{"compound": "Ba4Bi2O", "space_group": "I4mm", "system": "Bi_O, at the allowed chemical potentials that minimize its formation energy", "method": "r²SCAN+rVV10 with HSE06 band edges", "remark": "further charges may be stable", "formation energy (charge 0, Fermi level at VBM) [eV]": 2.79, "formation energy (charge -1, Fermi level at VBM) [eV]": 4.33}
{"compound": "Co4AlGe3", "space_group": "R3", "method": "r2SCAN meta-GGA", "magnetic moment [Bohr magnetons per atom]": 0.4}
{"compound": "β-tellurium(VI) oxide", "system": "biaxial ε_∥ = -1.5%, (11-20) plane", "method": "MS-B86bl", "cell volume per atom [Å³/atom]": 12, "experimental value": "unstrained TeO3 (R-3c): volume 11.27 Å³/atom (diffraction)"}
{"compound": "V3Mo2Rh", "space_group": "P4/mmm", "method": "PET-OMAD-S (machine-learned potential)", "elastic modulus C44 [GPa]": 51.74, "ν (Hill average)": 0.367, "polycrystalline longitudinal sound velocity [km/s]": 5.848, "speed of sound (shear waves, polycrystal) [km/s]": 2.682, "elastic Debye temperature θ_D [K]": 375.3}
{"compound": "Ca3PbGa4O10", "space_group": "P1", "method": "r2SCAN meta-GGA", "bulk modulus B [GPa]": 139}
{"compound": "zinc pyroarsenate (Zn2As2O7)", "space_group": "C2/c", "method": "r²SCAN+SOC", "spin-splitting energy ΔE (VB) [meV]": 0.00, "spin-splitting coefficient α_VB [eV Å]": 0.00, "spin splitting Δ_CB [meV]": 0.00, "SOC-induced spin-splitting parameter α (conduction band) [eV Å]": 0.00}
{"compound": "BiSc(BO3)2", "space_group": "R-3", "system": "O_i", "method": "r²SCAN with HSE06 band edges", "remark": "further charges may be stable", "number of unpaired electrons in the +1 charge state": 1, "number of unpaired electrons in the 0 charge state": 0.00, "number of unpaired electrons in the -2 charge state": 0.00}
{"compound": "Ag2In2SeS3", "space_group": "C2", "system": "H_i, at the allowed chemical potentials that minimize its formation energy", "method": "r²SCAN+rVV10 with HSE06 band edges", "formation energy with the Fermi level at midgap [eV]": 1.08}
{"compound": "Ta3CN2", "space_group": "Cm", "method": "GGA-PBEsol", "cell volume per atom [Å³/atom]": 11}
{"compound": "Cd4BeS5", "space_group": "I-4", "method": "r2SCAN meta-GGA", "refractive index n_⊥ for polarisation normal to c": 2.333, "refractive index n_c (E ∥ c)": 2.341}
{"compound": "MgCdSi2As4", "space_group": "I-4", "system": "Li_Mg, at the allowed chemical potentials that minimize its formation energy", "method": "r²SCAN with HSE06 band edges", "formation energy (charge 0, Fermi level at VBM) [eV]": 1.06, "formation energy (charge -1, Fermi level at VBM) [eV]": 1.09}
{"compound": "AlGaPSb", "space_group": "Cc", "method": "PET-OMAD-S+D3(BJ) (machine-learned potential)", "cell volume per atom [Å³/atom]": 23}
{"compound": "Sc5CuSe6S2", "space_group": "R3m", "system": "-1% biaxial strain in the (0001) plane", "method": "HSE06 hybrid DFT", "theoretical E_g^dir [eV]": 1.945, "elastic strain energy [meV atom⁻¹]": 1.652, "mean in-plane stress σ_∥ (positive = tensile) [GPa]": -1.056}
{"compound": "scandium sesquiselenide (Sc2Se3)", "space_group": "R-3m", "system": "temp. 600 K", "method": "r²SCAN+rVV10", "κ_lat (a axis) [W/(m·K)]": 3.6, "lattice thermal conductivity along [010] [W/(m·K)]": 3.6, "lattice thermal conductivity κ_l in the c direction [W/(m·K)]": 0.73}
{"compound": "caesium manganese bromide (CsMnBr3)", "space_group": "P63/mmc", "method": "MS2", "enthalpy of formation [eV/atom]": -1.4}
{"compound": "(10-10)-oriented La2PdAs2 surface", "space_group": "P63/mmc", "system": "As (out of La2As) termination above 2 La (out of La2As) and Pd2As2", "method": "r²SCAN+rVV10", "work function Φ [eV]": 3.6}
{"compound": "Mg2ZrRh", "space_group": "C2/m", "system": "V_Rh^{0}, periodic cell with 32 atoms", "method": "vdW-DF-cx", "electronic DOS in a window of about ±0.4 eV centered on the Fermi energy [states/eV per atom]": 0.638}
{"compound": "α-cristobalite germanium oxide", "system": "temp. 300 K", "method": "r2SCAN meta-GGA", "κ_L ∥ a (within one 100 nm grain) [W/(m·K)]": 4.0, "single-grain lattice thermal conductivity κ_l (b axis, 100 nm grain) [W/(m·K)]": 4.0, "phonon thermal conductivity in the c direction inside one 100 nm grain [W/(m·K)]": 6.5}
{"compound": "Mg5FeRh6", "space_group": "Immm", "method": "r2SCAN meta-GGA", "bulk modulus B [GPa]": 138}
{"compound": "Dy4VMn3B16", "space_group": "Pm", "method": "r2SCAN meta-GGA", "shear modulus μ [GPa]": 204, "Young's modulus of elasticity [GPa]": 456}
{"compound": "SrLa3Mg4", "space_group": "P4/mmm", "method": "GGA-PBEsol", "enthalpy of formation [eV/atom]": -0.1}
{"compound": "IrRh3Al12", "space_group": "Imm2", "method": "GGA-PBEsol", "electronic DOS in a window of about ±0.4 eV centered on the Fermi energy [states/eV per atom]": 0.225}
{"compound": "NbRh5Si", "space_group": "P4/mmm", "method": "r2SCAN meta-GGA", "density of electronic states at ε_F [per eV per atom]": 0.57}
{"compound": "ZrRuP2", "space_group": "Pnma", "method": "r²SCAN+rVV10", "cell volume per atom [Å³/atom]": 16}